Pb2SSe (P4/mmm), +2.4% biaxial strain in the (001) plane | PET-MAD-S 1.6 (machine-learned potential) | volume 29 Å³ per atom
RbNaS (P4/nmm) | r²SCAN+rVV10 | volume 27 Å³ per atom; vs lab value: volume 27.78 Å³/atom (diffraction)
B2 BePd | PBE | volume 11 Å³ per atom; vs lab value: volume 11.13 Å³/atom (diffraction)
Rb2Si3O7 (R-3m) | r2SCAN | volume 12 Å³ per atom
Si2CGe (Cm), -1.5% biaxial strain in the (001) plane | GFN1-xTB (tight binding) | volume 19 Å³ per atom
MnSe (R3m) | PBE | volume 20 Å³ per atom; vs lab value: MnSe (P63mc): volume 24.70 Å³/atom (diffraction)
PbZnSe2 (P-4m2) | r2SCAN | volume 30 Å³ per atom
Na2AuAs (Cmcm) | r2SCAN | volume 23 Å³ per atom
YGeCl5 (C2/m) | r²SCAN+D4 | volume 30 Å³ per atom
BaMgPb (P4/nmm) | r²SCAN+rVV10 | volume 34 Å³ per atom
Li3AlSe3 (P1) | r²SCAN+rVV10 | volume 21 Å³ per atom
In2Te3 (Imm2) | r²SCAN+rVV10 | volume 36 Å³ per atom; vs lab value: In2Te3 (F-43m): volume 35.18 Å³/atom (diffraction)
CoCuGa (P2/m) | r2SCAN | volume 12 Å³ per atom
wurtzite CdSe (P63mc) | AM05 | volume 28 Å³ per atom; vs lab value: volume 28.05 Å³/atom (diffraction)
BeZnS2 (P3m1), +3% uniaxial strain along [0001] | PET-OMAD-S (machine-learned potential) | volume 17 Å³ per atom
TaMo2 (P-3m1) | r2SCAN | volume 16 Å³ per atom
LT-TiPtGe, at 3 GPa | LDA | volume 17 Å³ per atom
rock-salt NaF (Fm-3m), at 3 GPa | PET-OMAD-S+D3(BJ) (machine-learned potential) | volume 11 Å³ per atom; vs lab value: NaF (Fm-3m) at ambient pressure: volume 12.49 Å³/atom (341 K, diffraction)
SrWO4 (P4/nbm) | r2SCAN | volume 15 Å³ per atom
Ni2ZrSi (P63/mmc) | r²SCAN+rVV10 | volume 14 Å³ per atom
Cs2PtH6 (Fm-3m) | r2SCAN | volume 20 Å³ per atom
TiPtGa (P63/mmc) | r²SCAN+rVV10 | volume 15 Å³ per atom
Ti3NiSi8 (P4/mmm) | r2SCAN | volume 15 Å³ per atom
melilite-type Ca2ZnGe2O7 | r2SCAN | volume 14 Å³ per atom; vs lab value: volume 13.66 Å³/atom (diffraction)
NbRh (P63/mmc) | PW91 | volume 18 Å³ per atom; vs lab value: NbRh (P4/mmm): volume 15.38 Å³/atom (diffraction)
LuTi3H8 (Pm-3m) | PBEsol | volume 8 Å³ per atom
Al2BSb3 (I-4m2) | r2SCAN | volume 26 Å³ per atom
ScInN2 (R3m), -1.6% biaxial strain in the (0001) plane | MACE-MPA-0+D3(BJ) (machine-learned potential) | volume 15 Å³ per atom
TlNi2Se3 (R-3m) | PBE | volume 23 Å³ per atom
Hf2Au (I4/mmm), +2.4% biaxial strain in the (001) plane | PBE+rVV10L | volume 21 Å³ per atom; vs lab value: unstrained Hf2Au (I4/mmm): volume 20.19 Å³/atom (diffraction)
CsCu3Te3 (Pm-3n) | r²SCAN+rVV10 | volume 27 Å³ per atom
NaDyS2 (R-3m) | r²SCAN+rVV10 | volume 22 Å³ per atom